Compound & Space group & System & measured & Theory & Result \\
\hline
Ir & - & under 10 GPa & Ir (Fm-3m): product of resistivity and mean free path 3.8 10⁻¹⁶ Ω m² (film, 295 K, by Fuchs' model, Fuchs-Sondheimer fit of resistivity against thickness) & rev-vdW-DF2 & density of states within about 0.2 eV of the Fermi level 0.905 states/eV per atom; mean Fermi velocity 7.960 10⁵ m/s; Drude plasma energy (mean over directions) 10.74 eV; resistivity times mean free path, ρλ (mean over directions) 3.659 10⁻¹⁶ Ω m² \\
Sr3BN3 & P4/mmm & - & - & DFT-r2SCAN & formation energy -1.11 eV/atom \\
Cd3HgS4 & Cm & - & - & Stillinger-Weber (force field) & volume 24.9 Å³/atom \\
WPo$_3$O$_9$ & R$\bar{3}$ & - & - & DFT-r2SCAN & volume 14.0 Å³/atom \\
BaAlGeH & P3m1 & +1.6% axial strain in the [0001] direction & - & DFT-PBEsol & shear modulus (Hill average) 38.67 GPa; Young's modulus (Hill average) 91.98 GPa; elastic constant C11 126.7 GPa; elastic constant C12 30.01 GPa; elastic constant C13 23.65 GPa \\
KSeO$_2$F & P2$_1$/m & - & - & DFT-HSE06 & calculated band gap 4.88 eV \\
cubic EuTiO$_3$ & - & - & volume 11.91 Å³/atom (diffraction) & DFT-r2SCAN & volume 11.9 Å³/atom \\
NaBiHf$_2$O$_6$ & R3 & - & - & DFT-HSE06 & volume 13.5 Å³/atom \\